DFT results

crystal  symmetry  functional  remark  result  observed
a-Fe-P-C (16 at.% P and 7 at.% C, balance Fe)  -  r²SCAN  a learned potential made the glass  phonon entropy Sph (T = 300 K) 3.26 k_B per atom; energy of zero-point motion 43.4 meV atom⁻¹  -
rutile SnO2  P4_2/mnm, No. 136  r2SCAN, harmonic  -  vib. entropy (298 K, r2SCAN) 52.8 J/(mol K); ω_max(Γ) (r2SCAN, no LO-TO splitting) 764 cm⁻¹; r2SCAN imaginary soft-mode frequency (most negative value, 0 if none) 0 cm⁻¹; r2SCAN-calculated lowest optical vibrational frequency at Γ (minus sign for imaginary modes) 119 cm⁻¹; mean phonon wavenumber at the r²SCAN level 385 cm⁻¹; ZPVE (r²SCAN) 71.6 meV atom⁻¹  standard entropy = 49 J/(mol K) (298 K), highest zone-centre phonon = 779.5 cm⁻¹ (rutile, powder, 80 K, Raman spectroscopy)